r2SCAN meta-GGA run on amorphous SiYBOx (Si:Y:B = 87:8:5) (remark: a learned potential made the glass) finished: zero-frequency dielectric constant = 4.881
r2SCAN meta-GGA run on Y8P3NS4 in R-3m, no. 166 finished: wavelength of the dip in R(λ) = 590 nm, reflectance at the dip minimum = 7 %
r2SCAN meta-GGA run on K(IF5)2(HF2) in I4/mcm, no. 140 finished: m_e* in the ab plane = 2.0 m_0, electron effective mass along the c axis = 1.8 m_0
r2SCAN meta-GGA run on CuGaxRh1−xO2 (x = 0.233) in R-3m, no. 166, disordered solid solution finished: volume = 11.5 Å³/atom
r2SCAN meta-GGA run on MnAlGe (manganese aluminum germanide) in I4mm, no. 107 finished: unit cell dimension a = 3.094 Å, cell parameter along the c axis = 7.991 Å, mass density = 6.708 g/cm³, average nearest-neighbor distance = 2.515 Å [experimental value: MnAlGe (tetragonal, P4/nmm): density 5.65 g/cm³]
HSE06+D3(BJ) run on CdAl2GeO6 in P-3m1, no. 164, lattice fixed to that of ZnAl2GeO6 finished: computed band gap = 0.78 eV
GGA-PBEsol run on Pd3O8 in R-3 finished: density of states within about 0.4 eV of the Fermi energy = 0.516 states/eV per atom
r²SCAN+U run on CuFeV4O12 in C2, no. 5 finished: bulk modulus B = 68 GPa
r2SCAN meta-GGA run on NaTcRhP2 in I-4m2, no. 119 finished: Im ε_inter at ħω = 0.5 eV = 37, Im ε_inter at ħω = 0.75 eV = 17, Im ε_inter at ħω = 1 eV = 12, Im ε_inter at ħω = 1.25 eV = 14, Im ε_inter at ħω = 1.5 eV = 17, Im ε_inter at ħω = 2 eV = 17
r2SCAN meta-GGA run on ZnInPS in R3m, no. 160, for T = 600 K finished: upper cut-off frequency enclosing 50% of the integrated spectral thermal conductivity κ(ω) for 100 nm grains = 56 cm-1, upper cut-off frequency enclosing 90% of the integrated spectral thermal conductivity κ(ω) for 100 nm grains = 101 cm-1
r2SCAN meta-GGA run on rock-salt hafnium nitride finished: bulk modulus B = 292 GPa [experimental value: bulk modulus 260 GPa]
r2SCAN meta-GGA run on SrNi6P2 in Cmmm, no. 65 finished: V_zz at the Sr nucleus = -4.36 ×10²¹ V/m², Sr-site field-gradient asymmetry parameter = 0.64, Sr NQCC (absolute value) = 32.1 MHz, highest ν_NQR(Sr) = 5.18 MHz, V_zz at the P nucleus = 1.69 ×10²¹ V/m², P-site field-gradient asymmetry parameter = 0.09
HSE06+D3 run on GeCl2Br2 in C2/c, no. 15 finished: volume = 35.8 Å³/atom
r2SCAN meta-GGA run on CeSi in Pnma finished: ω_p = 2.42 eV, RMS Fermi velocity = 2.22 ×10⁵ m/s, product of resistivity and mean free path = 21.0 ×10⁻¹⁶ Ω m², minimum plasma energy ħω_p = 2.17 eV, maximum plasma frequency = 2.85 eV, ρλ product along the best axis = 15.2 ×10⁻¹⁶ Ω m²
BEEF-vdW run on rutile vanadium dioxide, ↑↑↓↓ spin order finished: net magnetic moment μ = 0.00 μB per atom
r2SCAN meta-GGA run on LiVOsSn in F-43m, no. 216 finished: lowest optical-branch frequency at the BZ center (negative for an imaginary mode) = 172.8 cm-1
r2SCAN meta-GGA run on Ca4Y2Mn3Al9 in C2/m, no. 12 finished: volume = 20.7 Å³/atom
r2SCAN meta-GGA run on TaGe2 (tantalum digermanide) in C2/m, no. 12 finished: mass density = 10.15 g/cm³, average nearest-neighbor distance = 2.666 Å, unit cell dimension a = 9.720 Å, unit-cell edge length b = 2.907 Å, cell parameter along the c axis = 8.389 Å, β angle of the conventional unit cell = 115.7 deg [experimental value: TaGe2 (CrSi2 type, P6222): density 11.392 g/cm³ (X-ray density)]
HSE06 hybrid DFT run on Hf4VN4 in I4/m finished: computed band gap = 0.00 eV
r²SCAN+D4 run on V6MoSe14 in R3, no. 146 finished: E_exfol = 18.8 meV/Å²
r2SCAN meta-GGA run on (001)-oriented CaMg2Ag surface in Cmcm, no. 63, Mg-terminated, with CaAg beneath finished: Mg surface-atom displacement along the outward normal, referenced to the slab center = -0.14 Å
SevenNet-l3i5 (machine-learned potential) run on Ti2RhPtSi2 in P-6m2 (remark: doubtful: it relaxed to a cell whose proportions differ from the given one's by over 8%) finished: lowest optical-branch frequency at the BZ center (negative for an imaginary mode) = -123.5 cm-1
r2SCAN meta-GGA run on Dy2Be2GeO7 in P-421m, at 300 K finished: phonon frequency below which 50% of the heat is carried = 51 cm-1, phonon frequency below which 90% of the heat is carried = 142 cm-1
r²SCAN+rVV10 run on R-3m KSmS2(10-14) on P21/c SrBiO3(10-1) finished: work of separation = 0.982 J/m^2, minimum interfacial distance = 1.68 Å, potential step due to the interface dipole = 0.0925 eV